Calculated properties

[r²SCAN+rVV10] trigonal CaMg2Bi2 (No. 164), temp. 300 K: lattice thermal conductivity along the a axis = 5.0 W/mK, lattice thermal conductivity along the b axis = 5.0 W/mK, phonon thermal conductivity parallel to c = 5.1 W/mK; vs experimental value: thermal conductivity 2.91 W/(m K) (polycrystal, 295 K, less the electrons' part, measured total less Wiedemann-Franz electronic part), thermal conductivity 2.9 W/(m K) (polycrystal, 302 K, less the electrons' part)
[r²SCAN+rVV10] YSi2(10-10) (P6/mmm) deposited on Ca3BiN(110) (Pm-3m) (remark: this method failed a lab check: work of separation): work per unit area to separate the interface into two free surfaces = 0.809 J m-2
[r2SCAN meta-GGA] orthorhombic Mo5Cr3 (No. 65): absorptive part of the interband relative permittivity at 0.5 eV = 43, absorptive part of the interband relative permittivity at 0.75 eV = 37, absorptive part of the interband relative permittivity at 1 eV = 32, absorptive part of the interband relative permittivity at 1.25 eV = 43, absorptive part of the interband relative permittivity at 1.5 eV = 49, absorptive part of the interband relative permittivity at 2 eV = 33
[r2SCAN meta-GGA] monoclinic GaPO2S2 (No. 5) (remark: signs depend on the cell's orientation): purely electronic Pockels coefficient r61 = -1.20 pm/V, purely electronic Pockels coefficient r32 = 1.30 pm/V, purely electronic Pockels coefficient r41 = 0.91 pm/V, purely electronic Pockels coefficient r43 = 1.36 pm/V, purely electronic Pockels coefficient r12 = -1.16 pm/V, purely electronic Pockels coefficient r22 = -0.28 pm/V